crystal & space group & system & measured & functional & remark & result \\
\hline
fluorite-type CoSi2 & Fm-3m & - & linear thermal expansion coefficient = 10.14 10⁻⁶/K, heat capacity = 65.47 J/(mol K) (298.15 K); CoSi2 (Fm-3m): bulk modulus = 158 GPa (298 K, 660 A film on Si(100), from fitted C11 and C12, Brillouin scattering) & first-order quasi-harmonic phonons in HSE06 (with r2SCAN's k-mesh correction) & - & average linear thermal expansion coefficient at 300 K (HSE06) 8.0 10⁻⁶/K; mean linear thermal expansion coefficient from 300 to 1000 K calculated with HSE06 9.1 10⁻⁶/K; HSE06 Grüneisen parameter γ at 300 K 1.67; HSE06 thermal pressure coefficient at 300 K 4.73 MPa/K; HSE06 bulk modulus (Reuss average) at 300 K 194.5 GPa; specific heat at constant pressure at 300 K calculated with HSE06 64.5 J/(mol K) \\
HfNb$_5$C$_6$ & #12 & - & - & DFT (r2SCAN) & - & ΔE$_{hull}$ 3 meV/atom; cohesive energy E$_c$ 7.74 eV atom⁻¹; DOS at the Fermi level 0.33 per eV per atom; Sommerfeld constant without mass enhancement 9.5 mJ/(mol K²); crystal density 8.66 g/cm³; DFT+SOC formation energy -0.718 eV atom⁻¹ \\
PrMg12 & I4/mmm & - & - & DFT (r2SCAN) & - & ΔE$_{hull}$ 0.0 meV/atom; DOS at the Fermi level 0.36 per eV per atom; Sommerfeld constant without mass enhancement 10.9 mJ/(mol K²); crystal density 2.31 g/cm³ \\
Ag3Zn12Ga & P4/mmm & - & - & DFT (r2SCAN) & - & ΔE$_{hull}$ 60 meV/atom; cohesive energy E$_c$ 1.79 eV atom⁻¹; DOS at the Fermi level 0.30 per eV per atom; Sommerfeld constant without mass enhancement 11.5 mJ/(mol K²); crystal density 8.19 g/cm³ \\
HfNb$_2$Mo & #71 & - & - & DFT (r2SCAN) & - & ΔE$_{hull}$ 20 meV/atom; cohesive energy E$_c$ 6.27 eV atom⁻¹; DOS at the Fermi level 1.02 per eV per atom; Sommerfeld constant without mass enhancement 9.56 mJ/(mol K²); crystal density 10.48 g/cm³; DFT+SOC formation energy -0.058 eV atom⁻¹ \\
1T-VSe2 & P-3m1 & - & - & PBEsol+DMFT at 600 K with a fixed double counting & - & relative DMFT spectral weight of the magnetic ions at the poorer gap edge (taken as 0 for no gap or a gap set by a wide band) 0.00 %; electronic heat capacity coefficient by DMFT 12.27 mJ/(mol K²) \\
BaAu$_2$SiSe$_4$ & #23 & - & - & r2SCAN+rVV10 & - & C$_v$(50 K) 92.8 J/(mol K); C$_v$(100 K) 140.8 J/(mol K); C$_v$(200 K) 176.0 J/(mol K); C$_v$(298 K) 188.0 J/(mol K); C$_v$(600 K) 196.0 J/(mol K); C$_v$(1000 K) 198.4 J/(mol K) \\
niobium(IV) selenide (NbSe2) & #166 & - & NbSe2 (P63/mmc): Sommerfeld coefficient = 19.08 mJ/(mol K²) (from 0.6 to 10 K, by relaxation calorimetry, on a single crystal) & PBEsol+DMFT & - & Sommerfeld constant 5.520 mJ/(mol K²) \\
TlMnF$_4$ & #15 & - & - & r2SCAN+U & - & C$_v$(50 K) 43.8 J/(mol K); C$_v$(100 K) 78.0 J/(mol K); C$_v$(200 K) 114.0 J/(mol K); C$_v$(298 K) 129.6 J/(mol K); C$_v$(600 K) 144.0 J/(mol K); C$_v$(1000 K) 147.6 J/(mol K) \\
Pr$_2$Br$_5$ & #11 & - & - & r2SCAN+rVV10 & - & phonon entropy at 50 K 48.3 J/(mol K); phonon entropy at 100 K 126.7 J/(mol K); phonon entropy at 200 K 233.8 J/(mol K); phonon entropy at 298 K 301.0 J/(mol K); phonon entropy at 600 K 421.4 J/(mol K); phonon entropy at 1000 K 509.6 J/(mol K) \\
Ta$_2$RuAl$_3$ & #194 & - & - & PBEsol+DMFT & - & Sommerfeld constant 11.064 mJ/(mol K²) \\
Cd$_3$BeO$_4$ & #31 & - & - & DFT (r2SCAN) & - & phonon entropy at 50 K 25.6 J/(mol K); phonon entropy at 100 K 64.8 J/(mol K); phonon entropy at 200 K 132.0 J/(mol K); phonon entropy at 298 K 188.0 J/(mol K); phonon entropy at 600 K 308.8 J/(mol K); phonon entropy at 1000 K 406.4 J/(mol K) \\
Cu$_2$BeGeTe$_4$ & #82 & - & - & r2SCAN+rVV10 & - & phonon entropy at 50 K 43.2 J/(mol K); phonon entropy at 100 K 113.6 J/(mol K); phonon entropy at 200 K 220.0 J/(mol K); phonon entropy at 298 K 291.2 J/(mol K); phonon entropy at 600 K 425.6 J/(mol K); phonon entropy at 1000 K 526.4 J/(mol K) \\
Ag$_7$Se & #225 & - & - & DFT (r2SCAN) & - & ΔE$_{hull}$ 97 meV/atom; cohesive energy E$_c$ 2.78 eV atom⁻¹; DOS at the Fermi level 0.22 per eV per atom; Sommerfeld constant without mass enhancement 4.24 mJ/(mol K²); crystal density 9.70 g/cm³ \\
YCo$_2$Al$_2$ & #139 & - & - & DFT (r2SCAN) & - & ΔE$_{hull}$ 113 meV/atom; cohesive energy E$_c$ 4.48 eV atom⁻¹; DOS at the Fermi level 0.18 per eV per atom; Sommerfeld constant without mass enhancement 2.15 mJ/(mol K²); crystal density 5.34 g/cm³ \\
anatase HfO2 & I41/amd & - & HfO2 (P21/c): heat capacity = 60.3 J/(mol K) (298.15 K, evaluated compilation) & DFT (r2SCAN) & - & C$_v$(50 K) 9.6 J/(mol K); C$_v$(100 K) 25.2 J/(mol K); C$_v$(200 K) 45.9 J/(mol K); C$_v$(298 K) 57.0 J/(mol K); C$_v$(600 K) 69.3 J/(mol K); C$_v$(1000 K) 72.6 J/(mol K) \\
Tb$_2$MgPd$_2$ & #127 & - & - & DFT (r2SCAN) & - & ΔE$_{hull}$ 0.0 meV/atom; DOS at the Fermi level 0.70 per eV per atom; Sommerfeld constant without mass enhancement 8.30 mJ/(mol K²); crystal density 8.30 g/cm³ \\
Mn$_3$FeAl$_4$ & #123 & - & - & DFT (r2SCAN) & - & ΔE$_{hull}$ 14 meV/atom; cohesive energy E$_c$ 3.88 eV atom⁻¹; DOS at the Fermi level 0.49 per eV per atom; Sommerfeld constant without mass enhancement 9.12 mJ/(mol K²); crystal density 5.01 g/cm³ \\
Ca$_3$Cu$_2$In$_4$ & #12 & - & - & DFT (r2SCAN) & - & ΔE$_{hull}$ 51 meV/atom; cohesive energy E$_c$ 3.04 eV atom⁻¹; DOS at the Fermi level 0.40 per eV per atom; Sommerfeld constant without mass enhancement 8.37 mJ/(mol K²); crystal density 5.40 g/cm³ \\
AgAu5Se3 & Imma & - & - & PET-MAD, harmonic, on a structure that the potential relaxed and DFT didn't & - & edge ratio ν$_{high}$/ν$_{low}$ of the lowest-lying vibrational band gap predicted by an ML potential (1 for a gapless spectrum) 1; vibrational zero-point energy calculated with a machine learning force field 20.8 meV/atom; S$_{vib}$ (298 K, MLIP) 402.3 J/(mol K) \\
Ba$_2$PdAu$_3$Zn$_4$ & #115 & - & - & DFT (r2SCAN) & - & ΔE$_{hull}$ 33 meV/atom; cohesive energy E$_c$ 2.98 eV atom⁻¹; DOS at the Fermi level 0.47 per eV per atom; Sommerfeld constant without mass enhancement 11.0 mJ/(mol K²); crystal density 9.22 g/cm³; DFT+SOC formation energy -0.555 eV atom⁻¹ \\
SrY2In2 & P4/mbm & - & - & DFT (r2SCAN) & - & ΔE$_{hull}$ 110 meV/atom; cohesive energy E$_c$ 3.41 eV atom⁻¹; DOS at the Fermi level 0.54 per eV per atom; Sommerfeld constant without mass enhancement 6.40 mJ/(mol K²); crystal density 5.31 g/cm³ \\
TlPO3 & P21/c & - & - & DFT (r2SCAN) & - & phonon entropy at 50 K 32.5 J/(mol K); phonon entropy at 100 K 62.5 J/(mol K); phonon entropy at 200 K 105.0 J/(mol K); phonon entropy at 298 K 136.5 J/(mol K); phonon entropy at 600 K 205.5 J/(mol K); phonon entropy at 1000 K 264.0 J/(mol K) \\
CrMo3C2N2 & P-6m2 & - & - & PBEsol+DMFT & - & Sommerfeld constant 9.640 mJ/(mol K²) \\
Ni5Sn & Cmmm & - & - & DFT (r2SCAN) & - & ΔE$_{hull}$ 51 meV/atom; cohesive energy E$_c$ 4.46 eV atom⁻¹; DOS at the Fermi level 0.98 per eV per atom; Sommerfeld constant without mass enhancement 13.80 mJ/(mol K²); crystal density 9.58 g/cm³; DFT+SOC formation energy -0.038 eV atom⁻¹ \\
RbMnH$_4$ & #12 & - & - & DFT (r2SCAN) & - & ΔE$_{hull}$ 79 meV/atom; cohesive energy E$_c$ 2.31 eV atom⁻¹; DOS at the Fermi level 0.03 per eV per atom; Sommerfeld constant without mass enhancement 0.48 mJ/(mol K²); crystal density 2.86 g/cm³ \\
BiMnIn2S6 & P-1 & - & - & DFT (r2SCAN) & - & phonon entropy at 50 K 52 J/(mol K); phonon entropy at 100 K 130 J/(mol K); phonon entropy at 200 K 257 J/(mol K); phonon entropy at 298 K 345 J/(mol K); phonon entropy at 600 K 512 J/(mol K); phonon entropy at 1000 K 638 J/(mol K) \\
Ba2NiO4 & I4/mmm & (001) surface, 19.3 Å film & - & PBEsol+DMFT & - & Sommerfeld constant 5.348 mJ/(mol K²) \\
Mn$_3$Cr$_5$Co & #44 & - & - & PBEsol+DMFT & - & Sommerfeld constant 67.518 mJ/(mol K²) \\
half-Heusler CoNbSb & - & at the lattice parameters of CoZnSb & - & PBEsol+DMFT & - & Sommerfeld constant 9.618 mJ/(mol K²) \\
silicon calcium oxynitride glass (Ca/(Si+Ca) = 0.09, N/(N+O) = 0.12) & - & - & - & r2SCAN+rVV10 & a learned potential made the glass; the cells have voids & S$_{vib}$ at T = 300 K 1.67 k_B per atom; zero-point vibrational energy 103 meV/atom \\
RhCo$_4$Ga$_5$ & #123 & - & - & PBEsol+DMFT & - & Sommerfeld constant 20.70 mJ/(mol K²) \\